Simulation summary

- HoBe13 (Fm-3c): DFT-r2SCAN formation energy relative to the convex hull 0.0 meV/atom, electronic density of states at the Fermi level N(E_F) 0.17 per eV per atom, bare Sommerfeld coefficient 5.7 mJ/(mol K²), density 3.57 g/cc; vs experiment: density 3.51 g/cm³ (X-ray density)
- HfV2O6 (C2/m, #12): r2SCAN+U phonon entropy at 50 K 11.7 J/(mol K), phonon entropy at 100 K 41.4 J/(mol K), phonon entropy at 200 K 108.0 J/(mol K), phonon entropy at 298 K 166.5 J/(mol K), phonon entropy at 600 K 297.9 J/(mol K), phonon entropy at 1000 K 405.9 J/(mol K)
- α-Ti (P6_3/mmc, #194): PBEsol+DMFT γ_el 2.669 mJ/(mol K²); vs experiment: Sommerfeld coefficient 3.3 mJ/(mol K²) (normal state)
- EuBN2 (R-3c, #167): DFT-r2SCAN formation energy relative to the convex hull 0.0 meV/atom, cohesive energy (E_coh) 5.76 eV/atom, electronic density of states at the Fermi level N(E_F) 0.27 per eV per atom, bare Sommerfeld coefficient 2.56 mJ/(mol K²), density 6.66 g/cc; vs experiment: density 6.79 g/cm³ (trigonal, X-ray density)
- TiPtCu4 (F-43m, #216): PBEsol+DMFT γ_el 4.056 mJ/(mol K²)
- CuGaTeSe (R3m, #160): r2SCAN+rVV10 formation energy relative to the convex hull 114 meV/atom, cohesive energy (E_coh) 3.42 eV/atom, electronic density of states at the Fermi level N(E_F) 0.24 per eV per atom, bare Sommerfeld coefficient 2.28 mJ/(mol K²), density 5.73 g/cc, DFT+SOC formation energy -0.323 eV/atom
- ThCu3Al2 (Cmmm): DFT-r2SCAN formation energy relative to the convex hull 0.0 meV/atom, cohesive energy (E_coh) 4.56 eV/atom, electronic density of states at the Fermi level N(E_F) 0.34 per eV per atom, bare Sommerfeld coefficient 4.86 mJ/(mol K²), density 8.05 g/cc, DFT+SOC formation energy -0.425 eV/atom
- ScTiSnN (P-6m2, #187): PBEsol+DMFT γ_el 5.376 mJ/(mol K²)
- Ni3Sn (Pm-3m), on the lattice of Ni3Ga: PBEsol+DMFT γ_el 6.640 mJ/(mol K²); vs experiment: Ni3Sn (P63/mmc): Sommerfeld coefficient 9 mJ/(mol K²) (from the heat capacity, on a polycrystal)
- Ti3V2C3N2 (I4/mmm, #139), in the unit cell of Hf3V2C3N2: PBEsol+DMFT γ_el 17.58 mJ/(mol K²)
- Sc4InSbN2 (P-6m2, #187): DFT-r2SCAN formation energy relative to the convex hull 138 meV/atom, cohesive energy (E_coh) 5.20 eV/atom, electronic density of states at the Fermi level N(E_F) 0.48 per eV per atom, bare Sommerfeld coefficient 9.04 mJ/(mol K²), density 5.42 g/cc, DFT+SOC formation energy -1.375 eV/atom
- Sr2CaSbO6 (C2/m): DFT-r2SCAN formation energy relative to the convex hull 55 meV/atom, cohesive energy (E_coh) 5.04 eV/atom, electronic density of states at the Fermi level N(E_F) 0.65 per eV per atom, bare Sommerfeld coefficient 15.4 mJ/(mol K²), density 5.01 g/cc, DFT+SOC formation energy -2.514 eV/atom